{"formula": "PtO(SO4)", "sg": "C2/c", "xc": "LDA", "volumetric mass density [g/cm^3]": 6.29, "DOS at the Fermi level [per eV per atom]": 0.51}
{"formula": "CsInSiF6", "sg": "F-43m", "xc": "r2SCAN+rVV10", "atomic volume [Å³ per atom]": 18}
{"formula": "Cs2Zr11NbTe8", "sg": "Pmma", "xc": "r2SCAN", "volumetric mass density [g/cm^3]": 5.87, "signed distance to the hull of all other phases (positive above) [meV atom⁻¹]": -12, "cohesive energy of the solid [eV atom⁻¹]": 4.90, "DOS at the Fermi level [per eV per atom]": 0.51}
{"formula": "TiGePo", "sg": "R-3m", "xc": "r2SCAN+rVV10", "atomic volume [Å³ per atom]": 23}
{"formula": "HfTiCN", "sg": "P4/mmm", "case": "keeping the HfZrCN lattice", "xc": "PBEsol", "product of resistivity and electron mean free path in the ab plane [10⁻¹⁶ Ω m²]": 11.60, "product of resistivity and electron mean free path along the c direction [10⁻¹⁶ Ω m²]": 10.04}
{"formula": "OsO2", "sg": "Pa-3", "xc": "linear response in PBEsol", "electron-phonon mass enhancement parameter λ": 0.31}
{"formula": "SrCoMnThO6", "sg": "P-1", "xc": "r2SCAN", "volumetric mass density [g/cm^3]": 7.55, "signed distance to the hull of all other phases (positive above) [meV atom⁻¹]": 48, "cohesive energy of the solid [eV atom⁻¹]": 6.04}
{"formula": "ZnC4O4", "sg": "I-4", "xc": "r2SCAN", "ε_inf": 3.51}
{"formula": "NaAg2", "sg": "Fd-3m", "case": "+1.5% biaxial strain in the (001) plane, other dimensions held", "xc": "PBEsol", "bulk resistivity at room temperature [μΩ cm]": 6}
{"formula": "C15 LaNi2", "sg": "Fd-3m", "experiment": "a = 7.312 Å (diffraction)", "xc": "PBEsol", "volumetric mass density [g/cm^3]": 9.001, "avg. NN distance rNN [Å]": 2.704, "lattice constant a [Å]": 7.232, "mean distance between the nickel site and the 6 closest atoms [Å]": 2.557}
{"formula": "CsCu2I3", "sg": "Cmcm", "experiment": "volume 34.94 Å³/atom (diffraction)", "xc": "PET-OMat-S (machine-learned potential)", "atomic volume [Å³ per atom]": 38}
{"formula": "merenskyite (PdTe2)", "experiment": "volume 23.90 Å³/atom (113 K, diffraction)", "xc": "r2SCAN", "atomic volume [Å³ per atom]": 25}
{"formula": "B2 NiAl", "sg": "Pm-3m", "experiment": "shear modulus 70 GPa (single crystal, aggregate average of measured single-crystal constants), Young's modulus 184 GPa (B2, 298 K), C11 212 GPa, C12 135.4 GPa (single crystal)", "xc": "LDA", "near-Fermi-level density of states (DOS, window half-width ≈ 0.2 eV) [states/eV per atom]": 0.395, "average Fermi velocity [10⁵ m/s]": 7.273, "Hill shear modulus [GPa]": 82.35, "Young's modulus (Voigt–Reuss–Hill average) [GPa]": 215.4, "C11 [GPa]": 239.4, "C12 [GPa]": 160.6}
{"formula": "Pb2ZrRuO6", "sg": "Pmm2", "xc": "SevenNet-l3i5 (machine-learned potential)", "minimum optical phonon frequency ω_min at the Γ point (imaginary modes negative) [cm-1]": -40.01}
{"formula": "Na2Se", "sg": "Cmce", "experiment": "Na2Se (Fm-3m): density 2.625 g/cm³ (283 K), cohesive energy 2.72 eV per atom (heats of formation)", "xc": "r2SCAN+rVV10", "volumetric mass density [g/cm^3]": 2.83, "signed distance to the hull of all other phases (positive above) [meV atom⁻¹]": 69, "cohesive energy of the solid [eV atom⁻¹]": 2.84}
{"formula": "ordered Sc0.5In0.5N", "sg": "R-3m", "xc": "r2SCAN", "static dielectric constant ε0": 40}
{"formula": "NiCuAl", "sg": "Imm2", "xc": "PET-OMAD-S (machine-learned potential)", "remark": "without LO-TO splitting", "highest-frequency Γ mode without LO–TO splitting [cm-1]": 306}
{"formula": "Mn3Ge", "sg": "P63/mmc", "experiment": "a = 5.36, c = 4.32 Å (hexagonal DO19)", "xc": "PBE", "lattice constant a [Å]": 5.163, "length of lattice vector c [Å]": 4.175, "volumetric mass density [g/cm^3]": 8.183, "avg. NN distance rNN [Å]": 2.515, "shortest interatomic distance d_min [Å]": 2.493}
{"formula": "Ba2SiS4", "sg": "Ama2", "experiment": "Ba2SiS4 (orthorhombic, Pnma): density 3.93 g/cm³ (X-ray density)", "xc": "r2SCAN", "volumetric mass density [g/cm^3]": 3.57, "signed distance to the hull of all other phases (positive above) [meV atom⁻¹]": 62, "cohesive energy of the solid [eV atom⁻¹]": 4.77}
{"formula": "Hg3AlO2F6", "sg": "R-3m", "xc": "r2SCAN+rVV10", "max. atomic moment [Bohr magnetons]": 0.44, "μ_0M_s [T]": 0.00, "magnetic energy difference ΔE = E_other − EFM (lowest-energy other order) [meV per magnetic atom]": -6}
{"formula": "NiAlF5", "sg": "Immm", "xc": "r2SCAN+U", "magnetization M [μ_B/atom]": 0.0}
{"formula": "NaCrTe2", "sg": "P-3m1", "xc": "r2SCAN+rVV10", "minimum CB to CB+1 separation ΔE_min around the CBM [eV]": 0.27, "minimum splitting between the top two valence bands near the VBM [eV]": 0.00}
{"formula": "InBr", "sg": "Cmcm", "case": "sheet, 1 layer", "xc": "rev-vdW-DF2", "cleavage energy [J/m^2]": 0.3}
{"formula": "Mg(BF4)I", "sg": "P42/ncm", "xc": "a learned potential, quasi-harmonic to first order, on a structure that the potential relaxed and DFT didn't", "average linear thermal expansion coefficient at 300 K (machine-learning potential) [10⁻⁶/K]": 20.0, "MLIP-predicted mode-averaged Gruneisen parameter at T = 300 K": 1.12, "thermal pressure coefficient at 300 K from a machine-learning potential [MPa/K]": 2.02, "linear thermal expansion coefficient along the a axis at 300 K from a machine-learning potential [10⁻⁶/K]": 21.2, "MLIP-predicted axial thermal expansion coefficient αb at 300 K [10⁻⁶/K]": 21.2, "thermal expansion coefficient along the c axis at 300 K from a machine-learned potential [10⁻⁶/K]": 17.6}
{"formula": "AcRhSb", "sg": "Pnma", "xc": "r2SCAN", "volumetric mass density [g/cm^3]": 9.90, "signed distance to the hull of all other phases (positive above) [meV atom⁻¹]": 50, "cohesive energy of the solid [eV atom⁻¹]": 4.82, "DOS at the Fermi level [per eV per atom]": 0.85}
{"formula": "Ni2BeSi2", "sg": "P-3m1", "xc": "PBEsol", "electron-phonon resistivity at 300 K along the direction of highest conductivity [μΩ cm]": 6.20, "ratio of the largest to the smallest principal resistivity": 1.19, "electrical resistivity of a square nanowire 8 nm wide at 300 K [μΩ cm]": 21.1}
{"formula": "Ac2CoFeO6", "sg": "Fm-3m", "xc": "r2SCAN+U", "calculated smallest valence-to-conduction band separation at the same k-point [eV]": 2.54}
{"formula": "SbTeCl", "sg": "P3m1", "xc": "HSE06", "calculated bandgap [eV]": 1.5}
{"formula": "Tl4Te3S8", "sg": "R32", "xc": "PBE", "magnetization M [μ_B/atom]": 0.0}
{"formula": "EuAcBe2Si2", "sg": "P63/mmc", "xc": "r2SCAN", "max. atomic moment [Bohr magnetons]": 6.80, "μ_0M_s [T]": 0.74, "abs(P(EF)) [%]": 93, "magnetic energy difference ΔE = E_other − EFM (lowest-energy other order) [meV per magnetic atom]": 45}
{"formula": "TiAgAl2", "sg": "P4/mmm", "xc": "PET-OMAD-S (machine-learned potential)", "minimum optical phonon frequency ω_min at the Γ point (imaginary modes negative) [cm-1]": 139.7}
{"formula": "YTl", "sg": "R-3m", "xc": "PBEsol", "near-Fermi-level density of states (DOS, window half-width ≈ 0.4 eV) [states/eV per atom]": 0.684, "Hill shear modulus [GPa]": 20.62, "Young's modulus (Voigt–Reuss–Hill average) [GPa]": 55.72, "C11 [GPa]": 104.0, "C12 [GPa]": 47.78, "C13 [GPa]": 36.49}